DFT (r2SCAN) gives orthorhombic Pb2GeSiO6 [Pmn21, orthorhombic] a calculated least direct gap of 3.85 eV.
DFT-LDA gives monoclinic Ca6As2PI3 [C2/m, monoclinic] (remark: doubtful: it includes the strain energy of another functional's geometry) a formation energy of -1.61 eV/atom.
DFT (r2SCAN) predicts that monoclinic MgMnNi2Si2 [P21/m, monoclinic] has a density of 5.31 g/cm³, an energy above competing phases of 24 meV/atom, a cohesive energy of 4.39 eV/atom and a states at Fermi level of 0.32 per eV per atom.
PET-OMat-S (machine-learned potential) gives trigonal Y2InN3 [P-3m1, trigonal] an elastic constant C44 of 73.91 GPa, a Poisson's ratio (Hill average) of 0.264, a longitudinal speed of sound in a polycrystal of 6.364 km/s, a transverse speed of sound in a polycrystal of 3.605 km/s and an elastic Debye temperature of 493.6 K.
DFT (r2SCAN) gives tetragonal BaCu2S2 [I4/mmm, tetragonal] (remark: doubtful) a hole mass (harmonic mean over directions) of 0.495 m_e.
DFT (r2SCAN) gives CaCu5-type YCu5 a resistivity from phonons at 300 K (in the basal plane) of 12.47 μΩ cm, a resistivity from phonons at 300 K (along c) of 5.624 μΩ cm, an electron-phonon coupling constant λ of 0.252 and an electrons' mean free path at 300 K of 11.12 nm.
r2SCAN+D4 gives monoclinic ScSF [C2/m, monoclinic] an energy above competing phases of 66 meV/atom.
DFT (r2SCAN) gives orthorhombic RbErZnTe3 [Cmcm, orthorhombic] a density of 5.61 g/cm³ and an energy above competing phases of -5 meV/atom.
DFT (PBEsol) gives half-Heusler ScPtSb a bulk modulus of 126 GPa.
hybrid DFT (HSE06) gives cubic K2NaTiF6 [Fm-3m, cubic] a calculated band gap of 3.27 eV.
DFT (PBEsol) gives tetragonal AlNbRu2 [P4/mmm, tetragonal] (remark: without LO-TO splitting) a highest zone-center phonon frequency of 372 cm-1.
HSE06@PBE predicts that the γ-TaNO (001) surface (12.8 Å thin film) has a calculated smallest direct gap of 3.058 eV. In the lab, bulk TaNO (C2/m) shows a smallest direct gap of 2.59 eV (powder, optical).
r2SCAN, for the best-conducting or the mean polarisation gives PdCu3Zn4 [Im-3m] an energy of the lowest plasmon for the best-conducting or the mean polarisation of 2.77 eV.
DFT (r2SCAN) predicts that tetragonal LiCuSe [P4/nmm, tetragonal] has a density of 5.25 g/cm³ and a cohesive energy of 3.43 eV/atom.
DFT (PBE) gives orthorhombic Li2TiO3 [Cmcm, orthorhombic] a density of 2.85 g/cm³ and a cohesive energy of 5.60 eV/atom. As measured, Li2TiO3 (C2/c) has a density of 3.42 g/cm³.
r2SCAN+U gives MnVOF5 [P1] a volume of 12.2 Å³/atom.
r2SCAN+rVV10 gives tetragonal MnSn2Te3 [P4/nmm, tetragonal] a density of 5.90 g/cm³, an energy above competing phases of 27 meV/atom and a cohesive energy of 3.33 eV/atom.
hybrid DFT (HSE06) gives trigonal KLiZn2Bi2 [P-3m1, trigonal] a calculated band gap of 0.00 eV.
PBEsol+U+V (U and V by linear response) gives monoclinic CoMoO(PO4) [C2/c, monoclinic] (element: Mo) a largest moment of an atom by PBEsol+U+V of 2.61 μB.
DFT (PBE) gives BaMg [Cmcm] a volume of 43.3 Å³/atom.
r2SCAN+rVV10 predicts that Gd2Cu5Ga12 [I4/mmm] (remark: the magnetic order is undecided) has a largest atomic moment of 7.10 μB, a magnetisation of 0.52 T, a size of the spin polarisation at Fermi level of 4 % and a lead of parallel spins over the best other order of 1 meV per magnetic atom.
DFT (r2SCAN) gives perovskite KMgF3 (remark: without LO-TO splitting) a highest zone-center phonon frequency of 475 cm-1. When it is measured, the highest zone-centre phonon is 457 cm⁻¹ (at room temperature, by far-infrared reflectivity, on a single crystal).
HSE06@PBE gives rock salt CsBr a calculated band gap of 5.56 eV. When CsBr (Pm-3m) is measured, the band gap is 7.18 eV.
r2SCAN+rVV10 predicts that orthorhombic Cs5SiP3 [Pnma, orthorhombic] has a calculated Kane energy of the transition across the least direct gap of 0.05 eV.
DFT (PBE) gives half-Heusler TiNiSb a formation energy of -0.49 eV/atom.
DFT-LDA gives hexagonal ReC2 [P63/mmc, hexagonal] a volume of 9.2 Å³/atom.
DFT (PBEsol) gives NaLi3S2 [Pn-3m] a transverse speed of sound in a polycrystal of 3.477 km/s and an elastic Debye temperature of 443.9 K.
DFT (r2SCAN) gives orthorhombic Ti6NiSbH [Pmm2, orthorhombic] a density of 5.87 g/cm³, an energy above competing phases of 69 meV/atom, a cohesive energy of 4.50 eV/atom and a states at Fermi level of 0.73 per eV per atom.
DFT (r2SCAN) gives cubic Cs2CdGeCl6 [Fm-3m, cubic] a density of 3.75 g/cm³, an energy above competing phases of 23 meV/atom and a cohesive energy of 3.05 eV/atom.
DFT (PBEsol) gives SrCaCd4P4 [C2/m] (remark: doubtful) a mean electronic relative permittivity of 12.02 and a long-wavelength refractive index (mean over directions) of 3.468.
DFT (r2SCAN) gives CaMnSi [P4/nmm] a strain at the best match to Fe(001) that keeps its symmetry of 3.4 %, a smallest cell that fits Fe(001) within 2% of 140 Å², a strain at the best simple match to Fe(001) that keeps its symmetry of 3.4 % and a strain at the best simple match to Fe(001) of 3.4 %.
DFT (r2SCAN) gives tetragonal LaMg2PdSi [I4/mmm, tetragonal] a largest atomic moment of 0.11 μB, a magnetisation of 0.03 T, a size of the spin polarisation at Fermi level of 14 % and a lead of parallel spins over the best other order of 5 meV per magnetic atom.